First-principles data

Crystal & Symmetry & Case & Method & Remark & Result & experiment \\
\hline
melt-quenched amorphous Hf–Al–Zr–O–N (25.5 at.% Hf, 7.5 at.% Al, 4.5 at.% Zr, 45 at.% O and 17.5 at.% N) & - & - & r2SCAN+rVV10 & a learned potential made the glass & clamped-ion relative permittivity 5.02; relative permittivity εr (static) 22.3 & - \\
CaGe2Pd4Sr & No. 187 & - & DFT-r2SCAN & - & electronic density of states at the Fermi level N(EF) 0.48 per eV per atom & - \\
ILaNiO6 & No. 149 & T = 300 K & DFT-r2SCAN & - & lattice thermal conductivity κL in the a direction 6.2 W/(m K); κph ∥ b 6.2 W/(m K); LTC along the c-axis 6.2 W/(m K) & - \\
GdCu2InO4 & P-3m1 & - & r2SCAN shifted to the HSE06 gap & - & refractive index n (λ → ∞) 2.12; electronic dielectric constant 4.51; refractive index at a wavelength of 589 nm 2.24; optical anisotropy Δn in the long-wavelength limit 0.147; optical birefringence at 589 nm 0.210; absorption threshold for vertical transitions at α = 1 μm⁻¹ 2.56 eV & - \\
NiGa on InGaAs2(110) & - & - & r2SCAN with HSE06 band edges & this method failed a lab check: a barrier's change between two contacts on one III–V crystal; this method failed a lab check: a barrier's change between two nitrides or other such compounds on Si or Ge & n-type barrier height -0.108 eV; p-type barrier height 0.627 eV & - \\
ordered YSb0.75As0.25 & No. 65 & - & DFT-HSE06 & - & theoretical band gap with SOC 0.00 eV & - \\
TiNi6In & P4/mmm & - & DFT-r2SCAN & - & reflectance at a wavelength of 450 nm 61 %; reflectance at a wavelength of 550 nm 64 %; reflectance at a wavelength of 633 nm 70 %; reflectance at a wavelength of 650 nm 71 % & - \\
GeMnPu & No. 194 & - & DFT-r2SCAN & - & magnetization 0.27 T; spin polarization of the density of states at the Fermi level 65 % & - \\
Ag2GeS3 & No. 14 & - & DFT-r2SCAN & - & rate of change of the band gap with pressure 43.2 meV/GPa; theoretical bandgap volume deformation potential αV -1.66 eV; bulk modulus −V(∂P/∂V) 38.6 GPa & - \\
Bi5La6Te & No. 12 & - & r2SCAN+rVV10 & - & single-crystal elastic constant C11 93.9 GPa; single-crystal elastic constant C12 28.0 GPa; single-crystal elastic constant C13 41.6 GPa; single-crystal elastic constant C22 94.3 GPa; single-crystal elastic constant C23 41.9 GPa; single-crystal elastic constant C33 80.1 GPa & - \\
As2GeSr & No. 122 & - & r2SCAN+rVV10 & - & rate of change of the band gap with pressure -70.2 meV/GPa; theoretical bandgap volume deformation potential αV 2.88 eV; theoretical V(∂Eg^dir/∂V) 0.00 eV; bulk modulus −V(∂P/∂V) 41.0 GPa & - \\
Mg2Ir3Sb & P-3m1 & - & DFT-r2SCAN & - & V/N 15.4 Å³ per atom & - \\
amorphous In43Ga40Zn17 oxide & - & - & r2SCAN+rVV10 & a learned potential made the glass; this method failed its lab check; its conductivities tend to be low & Allen-Feldman thermal conductivity at room temperature 0.763 W/(m K); thermal diffusivity a (T = 300 K) 0.300 mm²/s & - \\
C4H10N4O2 & No. 14 & under +1.8% shear between [010] and [001] & HSE06+BSE & - & binding energy E_bind of the lowest momentum-direct exciton 1.429 eV; energy of the lowest optically active exciton 4.890 eV; n_BSE(589 nm) 1.762 & - \\
Fe3Si2 & No. 166 & -1.5% biaxial strain parallel to (0001) & DFT-PBEsol & - & density of states N(E) averaged over approximately EF ± 0.2 eV 0.710 states/eV per atom; spin polarisation of the electronic states near the Fermi level -50.48 %; highest spin magnetic moment among all atomic sites 1.571 μ_B; avg. in-plane stress (+ = tension) -7.968 GPa & - \\
BaYO6I & P312 & - & DFT-r2SCAN & - & C13 45.59 GPa; C33 80.33 GPa; C44 30.95 GPa; νH 0.319; longitudinal sound speed in the polycrystalline material 4.988 km s⁻¹; vt (polycrystal) 2.572 km s⁻¹ & - \\
GaSiTe3 & P-31m & - & r2SCAN+rVV10 & - & phonon cut-off frequency ν_max 489 cm⁻¹; average phonon frequency ⟨ω⟩ 148 cm⁻¹; Debye temp. (from avg. phonon frequency) 283 K; max. phononic bandgap width 116 cm⁻¹; phonon zero-point energy EZP 27.5 meV per atom; isochoric specific heat capacity (298 K) 0.244 kJ/(kg K) & - \\
TaNbCo4Al6 & I4/mmm & +1% biaxial strain in the (100) plane & BEEF-vdW & - & theoretical band gap 0.00 eV & - \\
Zn5Re2N8 & I-4m2 & - & DFT-HSE06 & - & theoretical band gap 1.94 eV & - \\
Te12V7 & No. 12 & - & r2SCAN+rVV10 & - & net magnetic moment μ 0.00 μB per atom & - \\
TiTa4W & C2/m & - & DFT-r2SCAN & - & ε2^inter(0.5 eV) 119; ε2^inter(0.75 eV) 70; ε2^inter(1 eV) 41; ε2^inter(1.25 eV) 23; ε2^inter(1.5 eV) 15; ε2^inter(2 eV) 13 & - \\
film of PdS2(001) on GaAs(110), lattice match 2 & - & - & r2SCAN+rVV10 with HSE06 band edges & - & valence-band offset (film minus the substrate) -0.0883 eV; conduction-band offset (film minus the substrate) -0.488 eV & - \\
AlBiCl4Se & No. 82 & - & r2SCAN+rVV10 shifted to the HSE06 gap & - & ordinary refractive index at 589 nm 2.20; refractive index for 589 nm light polarised parallel to the c-axis 2.22 & - \\
CuIn3P2S2 & No. 115 & - & r2SCAN+rVV10 & - & ρ_calc 4.78 g cm⁻³; energy relative to competing phases 15 meV per atom; cohesion energy 3.64 eV per atom & - \\
Al5Ba4SnSr & No. 187 & - & DFT-r2SCAN & - & V/N 31.6 Å³ per atom & - \\
tin telluride & No. 62 & antisite tellurium on the tin sublattice (Te_{Sn}) & DFT-HSE06 & - & transition level (0/2-) above Ev 0.44 eV; transition level (0/2-) below Ec 0.03 eV & - \\
IrNiSi4Y2 & No. 38 & - & DFT-r2SCAN & - & volume-normalized absorption cross section of a small nanosphere in water (400–700 nm) 18 μm²/μm³; volume-normalized absorption cross section of a small nanosphere in water (700–1350 nm) 7.4 μm²/μm³ & - \\
lithium orthotantalate & No. 121 & lattice parameters set to Li3VO4 values & DFT-HSE06 & - & theoretical band gap 7.33 eV & unstrained Li3TaO4 (alloy, Fm-3m): band gap 4.65 eV \\
CdCsRbSe4Si & No. 15 & - & DFT-HSE06 & - & theoretical band gap 2.59 eV & - \\
K2AgAuS2 & C2/m & - & r2SCAN + spin-orbit coupling & - & r²SCAN energy gap with spin-orbit interaction 2.38 eV & - \\
NiCu2Au8 & C2/m & - & DFT-r2SCAN & - & plasma frequency 5.70 eV; r.m.s. Fermi speed 7.30 ×10⁵ m/s; ρλ 11.7 ×10⁻¹⁶ Ω m²; plasma frequency along the direction where it is lowest 5.43 eV; largest intraband plasma frequency 6.05 eV; ρ0λ along the best axis 10.7 ×10⁻¹⁶ Ω m² & - \\
Pt4V & No. 87 & - & DFT-r2SCAN & - & single-crystal elastic constant C11 373 GPa; single-crystal elastic constant C12 173 GPa; single-crystal elastic constant C13 198 GPa; single-crystal elastic constant C33 332 GPa; single-crystal elastic constant C44 127 GPa; single-crystal elastic constant C66 87.3 GPa & - \\